DFT results

[HSE (25% exact exchange in Si, 33% in Ge) defect energies with mass action] Ga-doped Ge with a doping level of 10^19.63 cm⁻³ and a growth temperature of 900 °C: decimal logarithm of the hole number density per cubic centimetre = 19.63, supersaturation in energy terms = -0.704 eV
[an optimally tuned hybrid with spin-orbit coupling] Hg₃C₂H₂ in I2₁3: calculated electronic band gap = 5.23 eV
[PBEsol] GaBP₂ in P-4m2, lattice fixed to that of GaBAs₂ (remark: without LO-TO splitting): highest optical phonon frequency at Γ = 594 cm-1
[PBEsol] AlB2-type ZrB₂: elastic tensor component C33 = 454.3 GPa, elastic tensor component C44 = 265.7 GPa, ν_H = 0.132, longitudinal acoustic velocity (polycrystalline average) = 9.637 km/s, shear sound speed (polycrystalline) = 6.275 km/s, Debye temperature from elastic constants = 948.3 K [measured: C33 = 436 GPa (hexagonal), C44 = 247.5 GPa (single crystal, 300 K), Poisson's ratio = 0.135 (single crystal, 300 K, rectangular parallelepiped resonance), Debye temperature = 585 K (calorimetric, low temperature, acoustic modes only convention, low-temperature heat capacity)]
[r²SCAN] BaSrLaGaO₅ in Ima2, non-spin-polarized: V/N = 15.8 Å³/atom
[PBEsol] Cu₂O (copper oxide) in R-3m: unit-cell parameter a = 6.344 Å, c-axis length = 10.26 Å
[r²SCAN] Mg3NiPd2Sn3 in I-4m2: ΔH_f = -0.45 eV per atom
[HSEsol] SrCuScTe₃ (strontium copper scandium telluride) in Cmcm: calculated electronic band gap = 0.83 eV
[PBE] TiNbMoAl intermetallic in F-43m, lattice fixed to that of TiNbMoRu: average v_F = 2.283 10⁵ m/s
[GW (G0W0 from PBE)] zincblende ZnO: calculated electronic band gap = 1.80 eV [measured: band gap = 3.27 eV (zinc blende)]
[PBE] spinel MgRh₂O₄: CBM effective mass = 0.60 m0
[PBEsol+D3(BJ)-ATM] WSSe in R3m, sheet, 1 layer thick: cleaving energy = 0.78 J m-2
[PBEsol] ScZrGaN (scandium zirconium gallium nitride) in P6₃mc: constant-volume pressure rise per kelvin at 300 K from DFT-PBEsol = 3.03 MPa/K
[r²SCAN] HfZr₃Os₄ intermetallic in I4/mmm: calculated density = 14.47 g/cm3, ΔE vs. competing phases = 3 meV atom⁻¹, energy of cohesion = 7.65 eV per atom, electronic density of states at the Fermi level N(E_F) = 0.17 per eV per atom
[a learned potential, on a structure that the potential relaxed and DFT didn't] MnNbCl6 in R-3: MLIP-relaxed volume (no DFT relaxation) = 22.74 Å³/atom, E_f (MLIP energy and geometry, not DFT-relaxed) = -1.476 eV per atom, ΔE_MLIP vs. competing phases (MLIP-relaxed, not DFT-relaxed) = 82 meV atom⁻¹
[r²SCAN] Sr₂CoRuO₆ (strontium cobalt ruthenium oxide) in C2/m: calculated electronic band gap = 0.45 eV
[PBE] TaFeP (tantalum iron phosphide) in Pnma: bulk modulus B = 266 GPa
[r2SCAN+D3(BJ)-ATM] SrSi₂ (strontium silicide) in P6/mmm: ΔH_f = -0.38 eV per atom [measured: SrSi2 (I41/amd): formation enthalpy = -120.9 kJ/mol (298 K, Knudsen effusion mass spectrometry and weight loss)]
[r²SCAN] Rb₂KAu₂Cl (rubidium potassium gold chloride) in P-3m1: calculated density = 5.55 g/cm3, ΔE vs. competing phases = 46 meV atom⁻¹, energy of cohesion = 2.67 eV per atom
[r2SCAN+D4] SiH₂F₂ in Fmm2: V/N = 12.9 Å³/atom
[LDA] hawleyite (CdS): Voigt–Reuss–Hill shear modulus = 18.20 GPa, Young's modulus E in the Hill approximation = 50.11 GPa, elastic tensor component C11 = 80.78 GPa, elastic tensor component C12 = 61.01 GPa, elastic tensor component C44 = 27.37 GPa, highest phonon frequency at q = 0 for the cell used in the calculation = 295.5 cm-1 [measured: CdS (P63mc): Young's modulus = 45 GPa; CdS (hexagonal, P63mc): shear modulus = 15 GPa (polycrystal, 293 K)]
[r²SCAN] CaLa₅Sn₂ intermetallic in I4/mmm: V/N = 32.1 Å³/atom
[PBEsol] K2MnV2O7 in P-421m, neutral V vacancy, 24-atom cell: average outward movement of the atoms coordinating the defect site = -0.409 Å, maximum displacement of a host atom from its unrelaxed position = 2.187 Å
[r²SCAN] NaBiO2 in C2/c: net magnetic moment μ = 0.00 Bohr magnetons per atom